Q: What does r2SCAN+rVV10 give for HfSiO$_4$(100) [I4$_1$/amd] grown on Y$_2$SiO$_5$(10$\bar{1}$) [C2/c]?
A: The work of separation (WoS) is 1.81 J/m^2, the smallest cross-interface atomic separation is 2.12 Å and the potential step due to the interface dipole is 1.61 eV.

Task: estimate the r2SCAN result for Mn$_2$VSe$_4$ (manganese vanadium selenide) in C2/m.
Answer: C11 109 GPa, C12 49.9 GPa, C13 43.8 GPa, C22 106 GPa, C23 41.6 GPa and C33 125 GPa

Task: estimate the HSE06 result for Cu$_3$VTe$_4$ (copper vanadium telluride) in P$\bar{4}$3m.
Answer: theoretical minimum direct band gap 1.40 eV, mass per unit volume 5.85 g/cm³ and energy above the convex hull of competing phases 57 meV/atom

Task: estimate the r2SCAN+rVV10 result for AgCd$_2$InS$_4$ (silver cadmium indium sulfide) in I$\bar{4}$2m.
Answer: maximum phonon wavenumber 337 cm⁻¹, maximum ω$_{LO}$(Γ) 337 cm⁻¹, arithmetic mean of the phonon frequencies 175 cm⁻¹, Debye temperature from the mean phonon frequency 336 K, maximum phonon gap 70 cm⁻¹ and ZPVE 32.5 meV/atom

Task: estimate the r2SCAN result for Ge(PO$_4$)F in Pnma.
Answer: C11 237 GPa, C12 45.8 GPa, C13 38.2 GPa, C22 385 GPa, C23 61.1 GPa and C33 105 GPa

Task: estimate the HSE06 result for SrCaPdO3 in C2/m.
Answer: theoretical minimum direct band gap 2.45 eV and theoretical E$_{gap}$ with SO coupling 2.15 eV

Task: estimate the r2SCAN+rVV10 result for RbKTe (rubidium potassium telluride) in Pnma.
Answer: energy above the convex hull 0.0 meV/atom, atomisation energy per atom 2.65 eV/atom, mass per unit volume 3.31 g/cm³ and heat of formation with spin-orbit effects included -1.221 eV/atom

Task: estimate the r2SCAN with HSE06 band edges result for Mg2Au on 6H-SiC(000-1) (remark: this method failed its lab check).
Answer: φ$_{Bn}$ 0.63 eV and φ$_{Bp}$ 2.28 eV

Q: What does r2SCAN give for intermetallic Y$_6$VBi$_2$ in P$\bar{6}$2m?
A: The T$_{ord}$ (mean field) is 876 K, the Θ$_{CW}$ is 876 K and the total magnon bandwidth W$_{mag}$ is 272 meV.

Q: What does r2SCAN shifted to the HSE06 gap give for CsBa$_2$Al$_2$F$_{11}$ (cesium barium aluminum fluoride) in I4/mmm?
A: The threshold energy for direct absorption of 1 per micrometer is 9.69 eV, the theoretical absorption onset relative to the band gap is 0.22 eV, the threshold energy for direct absorption of 10 per micrometer is 10.51 eV, the direct absorption coefficient at 589 nm is 0.00 per μm and the ideal solar cell efficiency η (thickness L = 0.5 μm, direct absorption) is 0.0 %.

Task: estimate the r2SCAN result for intermetallic Sc$_{16}$MnAl$_{47}$(101) in I4/mmm.
Answer: γ$_{surf}$ 1.38 J/m^2

Q: What does r2SCAN+DMFT on the frontier bands at 600 K, paramagnetic give for Mg$_5$VO$_6$ (magnesium vanadium oxide) in P2/m (bands: r2scan, kelvin: 600)?
A: The frontier-band DMFT gap in the paramagnetic phase is 5.38 eV and the persistent on-site moment m$_{loc}$ with the frontier bands treated in DMFT is 3 μ_B.

Q: What does r2SCAN + spin-orbit coupling give for C$_{14}$H$_{10}$Hg$_2$S$_2$ in P$\bar{1}$?
A: The hole-band spin splitting is 0.00 meV, the valence-band spin-splitting constant is 0.00 eV Å, the spin-orbit-induced spin splitting in the conduction band is 0.00 meV and the CB spin-splitting coefficient α is 0.00 eV Å.

Task: estimate the r2SCAN result for V4Mo3Cr2 in C2/m.
Answer: ⟨V$_{Bader}$⟩(V) 11.2 Å³, ⟨V$_{Bader}$⟩(Mo) 17.2 Å³ and ⟨V$_{Bader}$⟩(Cr) 12.8 Å³

Task: estimate the r2SCAN+rVV10 with HSE06 band edges result for the Ni$_2$Ge(100) [Pnma]/CdSe(11$\bar{2}$0) [P6$_3$mc] interface (remark: this method failed a lab check: a barrier's change between two metals on one substrate).
Answer: φ$_{Bn}$ 0.24 eV and φ$_{Bp}$ 1.22 eV

Task: estimate the r2SCAN result for intermetallic RuCoCu$_2$Al$_5$ in Imm2.
Answer: DOS within ~0.2 eV of E$_F$ 0.441 states/eV per atom, spin polarisation of the electronic states near the Fermi level 9.95 % and largest local magnetic moment (spin contribution) 1.775 μ_B

Q: What does r2SCAN give for intermetallic V$_3$Mo$_2$Ru in P4/mmm?
A: The DOS within ~0.2 eV of E$_F$ is 0.652 states/eV per atom, the Drude plasma energy ħω_p averaged over directions is 6.159 eV, the Drude plasma frequency for light polarized in the basal plane is 6.390 eV, the ω$_p$ ∥ c is 5.670 eV, the directionally averaged resistivity–mean free path product is 7.862 10⁻¹⁶ Ω m² and the in-plane ρ$_0$ × λ (⊥ c) is 7.446 10⁻¹⁶ Ω m².

Task: estimate the r2SCAN result for T′-phase Pr$_2$CuO$_4$ (temperature: 300 K).
Answer: cubic anharmonic force as a percentage of the harmonic force at classical thermal displacements 16, 100 × τ$_{4ph}$⁻¹/τ$_{total}$⁻¹ for heat-carrying modes 7 and wave-like tunneling share of κ$_L$ in percent 4

Q: What does vdW-DF-C09 give for Sc$_3$ZnO (scandium zinc oxide) in Pm$\bar{3}$m?
A: The DOS within ~0.2 eV of E$_F$ is 0.407 states/eV per atom.

Q: What does r2SCAN give for Bi$_2$(SO$_4$)$_3$ in P2$_1$/c?
A: The energy above the convex hull is 20 meV/atom, the atomisation energy per atom is 4.24 eV/atom, the mass per unit volume is 4.58 g/cm³ and the heat of formation with spin-orbit effects included is -1.381 eV/atom.
Experimentally, Bi2(SO4)3 (phase not stated) has a density of 5.08 g/cm³ and a formation enthalpy of -2544.3 kJ/mol (298 K).

Task: estimate the HSE06+BSE result for Rb3YBr6 in R-3 (on the lattice of Rb3ScBr6).
Answer: E$_b$ (lowest direct exciton) 1.615 eV, energy of the lowest optically active exciton 4.263 eV and 589 nm refractive index with excitonic contributions included 1.882

Q: What does HSE06 give for antisite barium on the silver sublattice (BaAg) in BaAg$_2$O$_2$ (barium silver oxide) in I4$_1$/amd (remark: further charges may be stable)?
A: The transition level (+1/-1) above E$_v$ is 2.78 eV and the transition level (+1/-1) below E$_c$ is 0.28 eV.

Task: estimate the r2SCAN+rVV10 result for C16H10AgF6N4O2Sb in P-1.
Answer: per-atom electron population of the occupied H(1s) states 0.6, occupied H 1s band center relative to the valence band maximum -5.95 eV, per-atom electron population of the occupied F(2p) states 5.6 and occupied F 2p band center relative to the valence band maximum -4.45 eV

Task: estimate the r2SCAN result for YPt2Ga2 in P4/nmm.
Answer: colour parameter L* 78, a* coordinate in CIELAB color space 1, CIELAB b* 10 and colour coordinate C* (CIELAB) 10

Q: What does M11 give for HfSnO$_4$ (hafnium tin oxide) in I$\bar{4}$m2?
A: The theoretical minimum vertical band gap is 11.12 eV.

Q: What does r2SCAN+rVV10 give for Y6ZnSb2 in P-62m?
A: The plasma frequency is 1.80 eV, the root mean square (RMS) electron velocity on the Fermi surface is 3.09 ×10⁵ m/s, the ρ$_0$ × λ is 50.5 ×10⁻¹⁶ Ω m², the min. plasma freq. is 1.22 eV, the maximum Drude plasma frequency is 2.59 eV and the ρλ along the most favorable axis is 24.8 ×10⁻¹⁶ Ω m².

Q: What does r2SCAN give for EuPuN$_2$ (europium plutonium nitride) in R$\bar{3}$m?
A: The saturation magnetisation μ_0M_s is 2.03 T and the Fermi-level spin polarization is 100 %.

Task: estimate the PBEsol result for intermetallic Nb$_2$Ru(11$\bar{2}$0) in P$\bar{3}$m1 (6.7 Å slab).
Answer: γ$_{surf}$ 2.65 J/m^2

Task: estimate the r2SCAN+rVV10 with HSE06 band edges result for Bi$_2$Se$_3$(0001) [R$\bar{3}$m] deposited on Ba$_2$ZnN$_2$(001) [I4/mmm].
Answer: band offset VBM(Bi$_2$Se$_3$) − VBM(Ba$_2$ZnN$_2$) -1.03 eV and band offset CBM(Bi$_2$Se$_3$) − CBM(Ba$_2$ZnN$_2$) -2.00 eV

Task: estimate the r2SCAN result for intermetallic LaMg$_6$Cu$_6$ in Immm.
Answer: unscreened Drude plasma energy 4.23 eV, lowest unscreened intraband plasma energy over electric-field directions 4.01 eV, energy of the lowest plasmon mode 11.42 eV, quasi-static Q$_{LSPR}$ (−ε$_1$/ε$_2$) at 633 nm 1.2, α$_s$ (opaque sample) 25 % and visible light transmission (VLT) through a 10 nm film 34 %

Q: What does r2SCAN give for Sc3InO2 in Pmmn?
A: The real dielectric function ε$_1$(633 nm) is 7.6 and the ε″(633 nm) is 17.

Q: What does r2SCAN give for CsNiBr3 in P63/mmc?
A: The atomic volume is 31.1 Å³/atom.
In experiments on it, the volume is 29.66 Å³/atom (100 K, diffraction).